Calculated properties

Task: estimate the HSE06 result for Y₃AsS₆ [Cmc2₁, #36].
Answer: theoretical least direct gap 2.53 eV and theoretical band gap with spin-orbit coupling 2.45 eV

Q: What does HSE06 give for GaZrSbO₆ [P4₂nm, #102]?
A: The theoretical least direct gap is 4.41 eV, the theoretical band gap with spin-orbit coupling is 4.42 eV and the theoretical least direct gap with spin-orbit coupling is 4.42 eV.

When TlAsS2 (P21/c) is measured, the band gap is 2.25 eV (lorandite, single crystal, polarized optical spectroscopy).
Task: estimate the r2SCANh result for TlAsS2 [P21/c] (on the r2SCAN+rVV10 structure).
Answer: theoretical least direct gap 2.45 eV

Task: estimate the HSE06 result for sodium yttrium oxide [R-3m, #166].
Answer: theoretical least direct gap 6.03 eV and theoretical band gap with spin-orbit coupling 6.00 eV